[GGA-PBEsol] WC-type MoC, +1.5% uniaxial strain along [11-20], other dimensions held: near-Fermi-level density of states (DOS, window half-width ≈ 0.2 eV) = 0.213 states/eV per atom, average electron speed at the Fermi level = 5.666 10⁵ m/s, Drude plasma energy ħω_p averaged over directions = 4.236 eV, ⟨ρλ⟩ (orientational average) = 16.30 10⁻¹⁶ Ω m², E_strained − E_unstrained = 4.568 meV atom⁻¹, uniaxial stress (tension positive) = 9.324 GPa
[r²SCAN] LiSiON (Pca21): clamped-ion permittivity ε_∞ computed with the r2SCAN functional = 3.19
[r²SCAN+rVV10] WOBr3 (C2/m): volume per atom = 24.9 Å³ per atom
[GW (G0W0 from PBE)] GeSi3 (R3m), +4.5% biaxial strain in the (0001) plane, other dimensions held: calculated minimum vertical band gap = 0.682 eV
[r²SCAN] HfGaAl (I4_1/amd): volume per atom = 17.2 Å³ per atom
[r²SCAN] AlO(OH) (Pmn2_1): optical dielectric constant = 3.01, lowest zone-center optical phonon frequency = 286 1/cm, highest optical phonon frequency for q → 0 including the nonanalytic term = 2880 1/cm
[GGA-PBE] NbSnSe4, free-standing 2D crystal: electron work function = 5.31 eV
[GGA-PBEsol] rhombohedral GeSe(11-20) surface, 21.5 Å film: surface electron affinity = 4.27 eV [expt.: GeSe (Pnma): surface electron affinity = 4.27 eV (ionisation energy less the band gap)]
[r²SCAN+rVV10] rhombohedral CsGeCl3 (R3m): volume per atom = 30.8 Å³ per atom
[anisotropic Eliashberg theory in PBEsol] TiMo (Fd-3m): T_c obtained by solving the anisotropic Eliashberg equations = 13.0 K [expt.: Ti0.5Mo0.5 (alloy, β, Im-3m): superconducting temperature = 1.8 K (polycrystal, quenched from 1100 °C, magnetic)]
[HSEsol] KCaP (P63/mmc): calculated electronic band gap = 1.64 eV
[r²SCAN+rVV10] PbTe (Pm-3m): photon-energy span of the hyperbolic band = 0.00 eV, C* value in CIELAB colour space = 2, CIE 1976 lightness (L*) = 83, CIE a* = -2, CIELAB yellow-blue coordinate b* = 1, smallest principal plasma frequency ħω_p = 4.39 eV
[WC] zinc-blende CdSe (F-43m): harmonic mean of the directional hole effective masses = 0.124 m_e [expt.: CdSe (P63mc): hole mass = 0.6 m_e]
[r²SCAN+rVV10] SbPO4 (P21/m): ¹²¹Sb quadrupole coupling constant = 15.24 mm/s
[r²SCAN+U] NbVF6 (P1): formation energy from the elements = -3.07 eV per atom
[HSE] PdPt2Cl6 (C2/m): calculated lowest direct bandgap = 2.05 eV
[MACE-MPA-0 (machine-learned potential)] FeNbSe4 (Cm), sheet, 2 layers (remark: doubtful: it includes the strain energy of another functional's geometry): cleavage energy = -0.05 J m-2
[r²SCAN] K5V4Mo7O31 (Amm2) (remark: the magnetic order is undecided): magnetization M = 0.00 μB per atom
[r²SCAN+rVV10] CdIn4Sb4S (R3m): localised surface plasmon Q factor (−ε_1/ε_2) for 1064 nm light = 0.00, power reflection coefficient at 1064 nm = 34 %, luminous transmittance in daylight (10 nm film) = 33 %, reflectivity difference ΔR between polarisations at λ = 1064 nm = 0 points
[r²SCAN] ThIr3B (Pm-3m): volumetric mass density = 17.20 g/cm³, decomposition energy ΔE_d (compound minus competing phases) = 92 meV atom⁻¹, crystal binding energy relative to isolated atoms = 7.39 eV per atom, density of states at the Fermi level = 0.06 per eV per atom
[r²SCAN+rVV10] MgNiI2 (P3m1): volumetric mass density = 5.31 g/cm³, crystal binding energy relative to isolated atoms = 2.89 eV per atom
[Boltzmann equation in PET-MAD, on a structure that the potential relaxed and DFT didn't] BaIn2Te4 (Cccm), temperature: 300: MLIP-BTE ⟨κ_lat⟩ at room temperature = 1.22 W/m-K, κ_L along the highest-κ_L direction (BTE, MLIP, 300 K) = 1.64 W/m-K, phonon thermal conductivity κ_ph in the direction where it is lowest, from the Boltzmann equation with an ML potential at room temperature = 1.00 W/m-K, ratio of κ_L along the most conductive direction to that along the least conductive at room temperature (Boltzmann transport, ML interatomic potential) = 1.64, average isotopically pure lattice thermal conductivity at room temperature (BTE, machine-learning potential) = 1.23 W/m-K, average phonon linewidth as a percentage of frequency at room temperature from a BTE calculation with a machine learning potential (MLP) = 1.9 %
[G0W0 from r²SCAN (with r²SCAN's spin-orbit coupling added)] ordered CsI2.5Br0.5 (P2_1/m): calculated smallest direct gap from G0W0 with spin-orbit coupling = 3.42 eV, calculated difference between the direct and fundamental band gaps (G0W0+SOC) = 0.00 eV
[a learned potential, quasi-harmonic to first order, on a structure that the potential relaxed and DFT didn't] Pd16S7 (I-43m): direction-averaged linear CTE at room temperature (MLIP) = 10.2 ×10⁻⁶ K⁻¹, average coefficient of linear thermal expansion between 300 and 1000 K from a machine-learned interatomic potential = 10.8 ×10⁻⁶ K⁻¹, Grüneisen parameter γ at room temperature (MLIP) = 1.93, α_V K_T (300 K, ML potential) = 4.79 MPa/K, linear thermal expansion coefficient along the a axis at room temperature from a machine-learning potential = 10.2 ×10⁻⁶ K⁻¹, α_b (300 K, MLIP) = 10.2 ×10⁻⁶ K⁻¹